## tetragonal Ti3Cu4 (space group I4/mmm, no. 139), uniaxial strain ∥ [110]: +1.5%, transverse dimensions constant
DFT-PBEsol results
density of states within about 0.2 eV of the Fermi level: 0.555 states/eV per atom
spin polarisation near the Fermi level: 4.00 %
largest spin moment on one atom: 0.222 μB
energy relative to the unstrained cell: 2.026 meV/atom
uniaxial stress, positive in tension: 4.151 GPa
observed: unstrained Ti3Cu4 (I4/mmm): ordered moment = 0.17 μB (single crystal, for Ti, 5 K, single-crystal neutron diffraction)

## tetragonal Cs2NaUOF5 (space group I4mm, no. 107)
r2SCAN+U results
energy above hull: 43 meV/atom
density: 5.48 g/cm³

## rhombohedral CdHfN2 (space group R-3m, no. 166), (0001)-plane biaxial strain: +1.6%
DFT (LDA) results
volume: 12.3 Å³ per atom

## orthorhombic Ra4Cu2Sc2O9 (space group Fmmm, no. 69)
DFT-r2SCAN results
computed least direct gap: 0.86 eV
computed band gap with spin-orbit coupling: 0.78 eV